DFT results

| Crystal | Symmetry | System | expt. | Theory | Result |
|---|---|---|---|---|---|
| FeCo2NiSe8 | P-1 | double counting: fixed, kelvin: 600 | - | PBEsol+DMFT at 600 K with a fixed double counting | share of the density of states projected onto magnetic ions at the poorer gap edge in dynamical mean-field theory (0 if there is no gap or a wide band sets it) 0.0 %; electronic heat capacity coefficient by DMFT 49 mJ/(mol K²) |
| BeSO4 | Pc | - | BeSO4 (α, tetragonal, I-4): standard entropy 77.9 J/(mol K) (298 K) | a learned potential, harmonic, on a structure that the potential relaxed and DFT didn't | upper-to-lower edge frequency ratio of the lowest phonon band gap (machine-learning potential, 1 if no gap) 1.19; zero-point energy from a machine-learned potential 113.7 meV atom⁻¹; vibrational contribution to the entropy at T = 298 K (ML potential) 75.6 J/(mol K) |
| Zr5BeSn3 | P63/mcm | - | - | PET-OMAD, by thermodynamic integration | m.p. (universal ML force field) 2135 K; heat of fusion by a universal potential 350.1 kJ/mol; ΔV/V on melting (uMLIP) 6.7 % |
| Mo3InTe3 | P63/m | - | - | PBEsol, quasi-harmonic to first order, at constant pressure, with the electrons' part, if any | isobaric heat capacity Cp at 300 K (PBEsol) 170.8 J/(mol K) |
| CrNiRh | Pmma | - | - | PET-OMat, harmonic, on a structure that the potential relaxed and DFT didn't | upper-to-lower edge frequency ratio of the lowest phonon band gap (machine-learning potential, 1 if no gap) 1; zero-point energy from a machine-learned potential 33.1 meV atom⁻¹; vibrational contribution to the entropy at T = 298 K (ML potential) 92.1 J/(mol K) |
| monoclinic HfO2 | - | - | linear thermal expansion coefficient 5.85 10⁻⁶/K (monoclinic, 298 to 1273 K), heat capacity 60.3 J/(mol K) (298.15 K, evaluated compilation), standard entropy 14.18 cal/(mol K) (monoclinic, 298 K) | PBEsol | lowest optical phonon frequency at Γ (imaginary shown as negative) 118.3 1/cm; mean coefficient of linear thermal expansion at T = 300 K 5.436 10⁻⁶/K; Grüneisen γ(300 K) 1.136; isobaric heat capacity at 300 K 56.70 J/(mol K); entropy (298.15 K) 54.93 J/(mol K) |
| CsCl-type LaIn | Pm-3m | - | - | PBEsol | mean coefficient of linear thermal expansion at T = 300 K 11.95 10⁻⁶/K; Grüneisen γ(300 K) 1.391; isobaric heat capacity at 300 K 50.66 J/(mol K); entropy (298.15 K) 99.34 J/(mol K) |
| cubic BaF2 | Fm-3m | - | Grüneisen parameter 1.806 (fluorite, single crystal, 298 K), heat capacity 71.21 J/(mol K) (fluorite, 298 K), standard entropy 23.03 cal/(mol K) (298 K) | PBEsol | mean coefficient of linear thermal expansion at T = 300 K 17.93 10⁻⁶/K; Grüneisen γ(300 K) 1.682; isobaric heat capacity at 300 K 71.61 J/(mol K); entropy (298.15 K) 95.34 J/(mol K) |
| Pd5Ga3 | Cmmm | - | - | a learned potential, quasi-harmonic to first order, at constant pressure, on a structure that the potential relaxed and DFT didn't | heat capacity at constant pressure at 300 K by a learned potential 197.6 J/(mol K) |
| CuInTe2 | I-42d | at 3 GPa | CuInTe2 (I-42d) at ambient pressure: standard entropy 180.8 J/(mol K) (298 K, integrated from measured Cp, low-temperature calorimetry); CuInTe2 (chalcopyrite, I-42d) at ambient pressure: linear thermal expansion coefficient 7.1 10⁻⁶/K (300 K) | PBEsol | lowest optical phonon frequency at Γ (imaginary shown as negative) 40.35 1/cm; mean coefficient of linear thermal expansion at T = 300 K 3.412 10⁻⁶/K; Grüneisen γ(300 K) 0.467; isobaric heat capacity at 300 K 96.24 J/(mol K); entropy (298.15 K) 169.96 J/(mol K) |
| Al3Rh | Pm-3m | - | - | PET-OMAD-S (machine-learned potential) | lowest optical phonon frequency at Γ (imaginary shown as negative) 130.1 1/cm; mean coefficient of linear thermal expansion at T = 300 K 14.44 10⁻⁶/K; Grüneisen γ(300 K) 2.257; isobaric heat capacity at 300 K 92.32 J/(mol K); entropy (298.15 K) 113.52 J/(mol K) |
| rock-salt TiN | Fm-3m | at 5 GPa | TiN (B1-NaCl, Fm-3m) at ambient pressure: linear thermal expansion coefficient 9.4 10⁻⁶/K; TiN (Fm-3m) at ambient pressure: standard entropy 30.29 J/(mol K) (298 K); TiN (rock-salt, Fm-3m) at ambient pressure: heat capacity 37.07 J/(mol K) (298 K) | PBEsol | mean coefficient of linear thermal expansion at T = 300 K 6.053 10⁻⁶/K; Grüneisen γ(300 K) 1.778; isobaric heat capacity at 300 K 36.70 J/(mol K); entropy (298.15 K) 28.78 J/(mol K) |
| Ni2Si | P-62m | - | Ni2Si (Pnma): heat capacity 16.8 cal/(mol K) (293 K) | r2SCAN, harmonic, at constant volume | harmonic vibrational heat capacity at 298 K calculated with r2SCAN 66.0 J/(mol K) |
| Ti2NaKO4 | R-3m | double counting: following, kelvin: 600 | - | PBEsol+DMFT at 600 K | share of the density of states projected onto magnetic ions at the poorer gap edge in dynamical mean-field theory (0 if there is no gap or a wide band sets it) 0.0 %; electronic heat capacity coefficient by DMFT 24.0 mJ/(mol K²) |
| RuPrBN | P4/nmm | - | - | PBEsol, quasi-harmonic to first order, at constant pressure, with the electrons' part, if any | isobaric heat capacity Cp at 300 K (PBEsol) 82.4 J/(mol K) |
| Rh2CaSi2 | I4/mmm | - | - | PBEsol | lowest optical phonon frequency at Γ (imaginary shown as negative) 173.9 1/cm; mean coefficient of linear thermal expansion at T = 300 K 8.385 10⁻⁶/K; Grüneisen γ(300 K) 1.480; isobaric heat capacity at 300 K 112.80 J/(mol K); entropy (298.15 K) 128.10 J/(mol K) |
| wulfenite (MoPbO4) | - | - | linear thermal expansion coefficient 18.7 10⁻⁶/K (powder, 298 to 1173 K, high-temperature X-ray diffraction), Grüneisen parameter 1.393 (298 K, Hill average from single-crystal elastic constants, ultrasonic pulse), heat capacity 119.7 J/(mol K) (298.15 K, evaluated compilation), standard entropy 166.1 J/(mol K) (298.15 K, evaluated compilation) | PET-OMAD-S (machine-learned potential) | mean coefficient of linear thermal expansion at T = 300 K 16.29 10⁻⁶/K; Grüneisen γ(300 K) 1.510; isobaric heat capacity at 300 K 121.50 J/(mol K); entropy (298.15 K) 162.90 J/(mol K) |
| Er3Tl | Pm-3m | - | - | PBEsol, quasi-harmonic to first order, at constant pressure, with the electrons' part, if any | isobaric heat capacity Cp at 300 K (PBEsol) 104.0 J/(mol K) |
| Tl7Tb | Fm-3m | - | - | PBEsol, quasi-harmonic to first order, at constant pressure, with the electrons' part, if any | isobaric heat capacity Cp at 300 K (PBEsol) 211.2 J/(mol K) |
| beta-Li3Sb | - | - | - | PBEsol | lowest optical phonon frequency at Γ (imaginary shown as negative) 179.7 1/cm; mean coefficient of linear thermal expansion at T = 300 K 31.67 10⁻⁶/K; Grüneisen γ(300 K) 1.523; isobaric heat capacity at 300 K 91.44 J/(mol K); entropy (298.15 K) 107.76 J/(mol K) |
| WP | P-6m2 | - | - | PET-OMAD-S (machine-learned potential) | lowest optical phonon frequency at Γ (imaginary shown as negative) 394.7 1/cm; mean coefficient of linear thermal expansion at T = 300 K 4.855 10⁻⁶/K; linear thermal expansion coefficient perpendicular to the c axis at 300 K 2.763 10⁻⁶/K; c-axis coefficient of thermal expansion (CTE) at 300 K 9.040 10⁻⁶/K; Grüneisen γ(300 K) 1.370; isobaric heat capacity at 300 K 42.90 J/(mol K) |
| Zn3NbZr4 | Im-3m | - | - | a learned potential, quasi-harmonic to first order, at constant pressure, on a structure that the potential relaxed and DFT didn't | heat capacity at constant pressure at 300 K by a learned potential 193.6 J/(mol K) |
| RhIr3 | Pm-3m | - | Ir0.75Rh0.25 (alloy, Fm-3m): linear thermal expansion coefficient 7.63 10⁻⁶/K (295 to 403 K, push-rod dilatometry) | PBEsol | mean coefficient of linear thermal expansion at T = 300 K 6.419 10⁻⁶/K; Grüneisen γ(300 K) 2.434; isobaric heat capacity at 300 K 99.20 J/(mol K); entropy (298.15 K) 135.72 J/(mol K) |
| delafossite GaCuO2 | - | - | standard entropy 83.3 J/(mol K) (298 K), highest zone-centre phonon 729 cm⁻¹ (rhombohedral delafossite, Raman spectroscopy) | r2SCAN, harmonic | vibrational contribution to the entropy at 298 K using the r²SCAN functional 81.6 J/(mol K); ω_min at cell-doubling q-points (r2SCAN, negative if imaginary) 53 1/cm; highest Γ-point phonon frequency without LO-TO splitting (r2SCAN) 726 1/cm; average phonon frequency ⟨ω⟩ calculated with r2SCAN 350 1/cm; zero-point energy (ZPE) calculated with r2SCAN 65.2 meV atom⁻¹; r2SCAN most negative phonon frequency (0 if no imaginary modes) 0 1/cm |
| Co2MgLuB8 | Amm2 | - | - | PET-OMat, quasi-harmonic to first order, at constant pressure, on a structure that the potential relaxed and DFT didn't | heat capacity at constant pressure at 300 K by a learned potential 199 J/(mol K) |
| AlB2-type MgB2 | P6/mmm | - | standard entropy 8.6 cal/(mol K) (298 K) | PET-OMAD-S (machine-learned potential) | entropy (298.15 K) 34.23 J/(mol K) |
| RuNbSi | F-43m | - | - | PET-OMAD-S (machine-learned potential) | lowest optical phonon frequency at Γ (imaginary shown as negative) 190.6 1/cm; mean coefficient of linear thermal expansion at T = 300 K 9.001 10⁻⁶/K; Grüneisen γ(300 K) 2.204; isobaric heat capacity at 300 K 70.74 J/(mol K); entropy (298.15 K) 92.97 J/(mol K) |
| Ta2SrO6 | P63/mcm | - | - | PET-MAD, harmonic (on a structure that the potential relaxed and DFT didn't) | upper-to-lower edge frequency ratio of the lowest phonon band gap (machine-learning potential, 1 if no gap) 1.12; zero-point energy from a machine-learned potential 63.8 meV atom⁻¹; vibrational contribution to the entropy at T = 298 K (ML potential) 202.5 J/(mol K); constant-volume heat capacity CV at 298 K (MLIP, harmonic approximation) 172.8 J/(mol K) |
| rutile SnO2 | P42/mnm | at 1.5 GPa | SnO2 (P42/mnm) at ambient pressure: Grüneisen parameter 0.88; SnO2 (cassiterite, P42/mnm) at ambient pressure: linear thermal expansion coefficient 3.9 10⁻⁶/K (along c, 313 K); SnO2 (rutile, P42/mnm) at ambient pressure: linear thermal expansion coefficient 4 10⁻⁶/K (in the basal plane); SnO2 (tetragonal, P42/mnm) at ambient pressure: linear thermal expansion coefficient 4.32 10⁻⁶/K, heat capacity 52.6 J/(mol K) (298 K) | PBEsol | lowest optical phonon frequency at Γ (imaginary shown as negative) 96.58 1/cm; mean coefficient of linear thermal expansion at T = 300 K 3.114 10⁻⁶/K; linear thermal expansion coefficient perpendicular to the c axis at 300 K 2.700 10⁻⁶/K; c-axis coefficient of thermal expansion (CTE) at 300 K 3.942 10⁻⁶/K; Grüneisen γ(300 K) 0.708; isobaric heat capacity at 300 K 56.31 J/(mol K) |
| Pb3AlZr5 | P63/mcm | - | - | PBEsol, quasi-harmonic to first order, at constant pressure, with the electrons' part, if any | isobaric heat capacity Cp at 300 K (PBEsol) 220.5 J/(mol K) |
| NaMg4Tl4Pb | P4/m | - | - | PBEsol, quasi-harmonic to first order, at constant pressure, with the electrons' part, if any | isobaric heat capacity Cp at 300 K (PBEsol) 258 J/(mol K) |
| GdGeSbO6 | P312 | - | - | PBEsol, harmonic | S_vib (298 K, PBEsol) 168.3 J/(mol K); lowest cell-doubling zone-boundary phonon frequency from PBEsol (imaginary frequencies given as negative) 46 1/cm; highest zone-centre vibrational frequency in PBEsol neglecting LO–TO splitting 681 1/cm; average phonon frequency (PBEsol) 372 1/cm; zero-point vibrational energy calculated with PBEsol 69.3 meV atom⁻¹; ratio of upper to lower edge frequency of the lowest phonon band gap (PBEsol, 1 if no gap) 1.03 |